compound  symmetry  system  expt.  theory  remark  result
In2Zn3Pt2  P63/mmc  -  -  r²SCAN  -  ħω_p (intraband, unscreened) 6.25 eV; minimum unscreened ħω_p over polarizations 5.68 eV; ħω of the lowest plasmon 13.27 eV; plasmonic quality factor −ε1/ε2 at 633 nm 1.3; fraction of incident sunlight absorbed by an opaque specimen 28 %; VLT (10 nm film) 45 %
a-Ge20Te80  -  -  -  a learned potential  -  density 5.382 g/cm^3; atomic density 27.794 atoms/nm³; MCN 2.595
MnBeCsSe3  Cmcm  -  -  r2SCAN+rVV10  -  absolute value of eQV_zz/h at the beryllium nucleus 0.194 MHz; maximum beryllium nuclear quadrupole resonance (NQR) frequency 0.098 MHz; electric field gradient Vzz at Mn 2.31 ×10²¹ V/m²; manganese electric field gradient (EFG) asymmetry parameter 0.12; absolute value of eQV_zz/h at the manganese nucleus 18.4 MHz; maximum manganese nuclear quadrupole resonance (NQR) frequency 5.52 MHz
Pd2FeMn  P4/mmm  -  -  r²SCAN  -  average volume per atom 14.2 A^3/atom
Ag4Ca2Ba  Immm  -  -  r²SCAN  -  modulus of rigidity 16.2 GPa; Young's modulus E 42.5 GPa; ν 0.31; density 5.49 g/cm^3; inverse volume compressibility 36.8 GPa; elastic anisotropy index Aᵁ 0.40
Ca3LaCr2Ti2O12  P1  (11-1) surface  -  r²SCAN  -  surface energy γ 1.32 J/m²
BiPdTi  I4/mmm  -  -  r²SCAN  -  DOS at the Fermi level (SOC included) 0.59 per eV per atom
Ru2UGd  P4/mmm  -  -  r²SCAN  -  gadolinium 5d density of states at the Fermi energy per eV per gadolinium atom 0.40; gadolinium 4f density of states at the Fermi energy per eV per gadolinium atom 0.027; uranium 6d density of states at the Fermi energy per eV per uranium atom 0.18; uranium 5f density of states at the Fermi energy per eV per uranium atom 0.95; ruthenium 4d density of states at the Fermi energy per eV per ruthenium atom 0.34
rhombohedral bismuth telluride  R-3m  -  band gap 0.15 eV (300 K)  HSE06  -  calculated bandgap 0.86 eV
ZnAg2SiO4  Pc  -  -  r²SCAN  -  maximum Pockels coefficient r_max 5.83 pm/V; maximum electro-optic figure of merit n³r 47.9 pm/V; maximum electro-optic figure of merit n³r/ε (ε along the field) 4.96 pm/V
InAgCa  Pnma  -  -  r²SCAN  -  Ag 4d electron count per atom (filled states) 9.8; occupied Ag 4d band center relative to the Fermi level -5.20 eV; In 5s electron count per atom (filled states) 1.5; occupied In 5s band center relative to the Fermi level -5.55 eV; In 5p electron count per atom (filled states) 2.9; occupied In 5p band center relative to the Fermi level -2.07 eV
Ga2Mg2Se2S3  P-3m1  -  -  HSE06  -  calculated bandgap 2.52 eV
Ba3Ga2As4  C2/c  -  -  r2SCAN+rVV10  -  occupied As 4s band center relative to the valence band maximum -9.99 eV; As 4p electron count per atom (filled states) 4.3; occupied As 4p band center relative to the valence band maximum -1.86 eV
SnAl2Ca8  Immm  119Sn Mössbauer resonance  -  r²SCAN  -  Sn isomer shift δ (vs. CaSnO3 or SnO2) 1.77 mm/s; electric quadrupole splitting at the tin nucleus -0.58 mm/s; electric field gradient Vzz at Sn 6.95 ×10²¹ V/m²; tin electric field gradient (EFG) asymmetry parameter 0.16
MgCu2-type Co2La  -  -  -  HSE06  -  electronic DOS in a window of about ±0.2 eV centered on the Fermi energy 0.829 states/eV per atom; spin polarisation of the electronic states near the Fermi level -62.75 %; largest single-site spin moment (m_max) 1.568 μ_B
MoZrGe  Pnma  -  -  r²SCAN  -  E_form -0.65 eV per atom
Hf6GeAs3P2  C2/m  -  -  r²SCAN  -  Hf 5d electron count per atom (filled states) 3.1; occupied Hf 5d band center relative to the Fermi level -3.67 eV; Ge 4s electron count per atom (filled states) 1.3; occupied Ge 4s band center relative to the Fermi level -9.54 eV; Ge 4p electron count per atom (filled states) 3.1; occupied Ge 4p band center relative to the Fermi level -3.17 eV
Zn2Pd6B  Fm-3m  -  -  r²SCAN  -  calculated bandgap 0.00 eV
CuCeSi  P63/mmc  -  saturation moment per atom 0.4 μB (powder, 4.2 K, magnetization to 35 T extrapolated to zero field)  r²SCAN  -  μ0M 0.20 T; P(EF) 78 %
barium nitride hydride  R-3m  substitutional Y on the Ba site  -  HSE06  further charges may be stable  trap level Et − Ev (+/0) 1.98 eV; trap depth Ec − Et (+/0) 0.00 eV
a-In2O3-SnO2 (40 mol% SnO2, balance In2O3)  -  -  -  r2SCAN+rVV10  a learned potential made the glass  density 6.81 g/cm^3
AuGeP  R3m  -  -  HSE06  -  calculated bandgap 1.31 eV
IrSe2F  P3m1  -  -  r2SCAN+rVV10  -  CBM effective mass 0.84 m_e
alpha-aluminum oxide  -  substitutional Cr on the Al site  -  HSE06  further charges may be stable  ZPL (h⁺ capture at q = -1) 5.98 eV; dFC (hole capture, initial charge state -1) 1.58 eV; mean phonon energy Eph for capture of a hole by the -1 charge state 78 meV; Huang–Rhys factor S (lower bound, hole capture, q = -1) 20.1; crossing-point barrier for nonradiative multiphonon hole capture by the center in charge state -1 3.07 eV; emission peak energy for radiative hole capture in charge state -1 4.40 eV